Calculations on a random alloy of BaMo0.2Sn0.8(PO4)2 (C2/m) with r2SCAN+U yield a V/N of 14.2 Å^3/atom.

With r²SCAN, we obtain for the lithium cadmium indium sulfide LiCd₂InS₄ (#121) a V/N of 24.1 Å^3/atom.

With r²SCAN, we obtain for the calcium manganese phosphide CaMnP₂ (#129) a V/N of 18.8 Å^3/atom.

Calculations on the protactinium neptunium sulfide PaNp₅S₆ (#12) with r²SCAN yield a V/N of 22.1 Å^3/atom.

Calculations on Zr₄BN₂ (#63) with r²SCAN yield a V/N of 14.3 Å^3/atom.

With r²SCAN, we obtain for Eu(HF)(BF₄)₂F (#11) a V/N of 11.6 Å^3/atom.

With r2SCAN-L, we obtain for the strontium platinum hydride SrPtH₄ (#71) a V/N of 12.3 Å^3/atom.

Calculations on CdZnSi₂SbP₃ (#1) (4 GPa) with HSE yield a V/N of 21.1 Å^3/atom.

Calculations on the barium manganese osmium oxide BaMnOsO₆ (#149) (parallel magnetic moments) with AM05 yield a V/N of 14.3 Å^3/atom.

Calculations on YZn2Ga (Cmcm) with GGA-PBEsol yield a V/N of 17.7 Å^3/atom.

Calculations on BaCa₂EuSb₂O (#107) with r2SCAN+rVV10 yield a V/N of 28.5 Å^3/atom.

With r²SCAN, we obtain for ZrNiSi2 (Cmcm) a V/N of 14.5 Å^3/atom.

With r²SCAN, we obtain for Y2Ru3Ir (P63/mmc) a V/N of 17.6 Å^3/atom.

Calculations on the gadolinium hafnium fluoride GdHfF₇ (#4) with r2SCAN+rVV10 yield a V/N of 15.4 Å^3/atom.

Calculations on FePS3 (C2/m) with r2SCAN+rVV10 yield a V/N of 19.3 Å^3/atom. In experiments on FePS3 (C2/m), the volume is 19.57 Å³/atom (diffraction).

Calculations on the zirconium titanium oxide ZrTi₄O₁₀ (#164) with rVV10 yield a V/N of 12.4 Å^3/atom.

Calculations on Rb2TeO3 (P321) (-0.75% biaxial strain in the (0001) plane) with PET-OMAD-S (machine-learned potential) yield a V/N of 22.8 Å^3/atom. Experiment gives unstrained Rb2TeO3 (C2/m) a volume of 22.73 Å³/atom (diffraction).

With r²SCAN, we obtain for the Rh-Pd-Ag compound RhPd₆Ag (#123) a V/N of 15.1 Å^3/atom.

Calculations on BaGa4Se7 (Pc) with SCAN yield a V/N of 26.8 Å^3/atom. In experiments on it, the volume is 26.01 Å³/atom (93 K, diffraction).

With r²SCAN, we obtain for the scandium gallium nitride Sc₅Ga₃N₈ (#10) a V/N of 10.7 Å^3/atom.

With LDA, we obtain for the aluminum phosphide AlP (#107) a V/N of 17.0 Å^3/atom.

Calculations on Sr3Cu2O4I2 (I4/mmm) with r2SCAN+rVV10 yield a V/N of 19.2 Å^3/atom.

Calculations on the lithium rhenium sulfide Li₂ReS₃ (#167) with PET-OMat-S (machine-learned potential) yield a V/N of 14.9 Å^3/atom.

Calculations on the lithium strontium phosphide Li₃SrP₂ (#12) with r²SCAN yield a V/N of 18.3 Å^3/atom.

Calculations on TaCo2Al (Fm-3m) with TM yield a V/N of 12.9 Å^3/atom.

Calculations on Ra2CuO3 (Immm) with r²SCAN yield a V/N of 18.4 Å^3/atom.

With r2SCAN+SOC, we obtain for the barium strontium fluoride BaSrF₂ (#12) a V/N of 28.4 Å^3/atom.

With CAM-B3LYP, we obtain for YCuSnSe₂S (#9) a V/N of 25.1 Å^3/atom.

With WC, we obtain for the tantalum molybdenum nitride TaMoN (#129) a V/N of 12.3 Å^3/atom. As measured, it has a volume of 12.34 Å³/atom (diffraction).

With optB86b-vdW, we obtain for otavite (CdCO₃) a V/N of 11.6 Å^3/atom. Experimentally, CdCO3 (R-3c) has a volume of 11.39 Å³/atom (diffraction).

Calculations on the magnesium bismuth nitride Mg₃BiN (#12) with r²SCAN yield a V/N of 19.4 Å^3/atom.

Calculations on Ni3B (Pnma) with B3LYP yield a V/N of 9.5 Å^3/atom. Measurements on Ni3B (Pnma) find a volume of 9.48 Å³/atom (293 K, diffraction).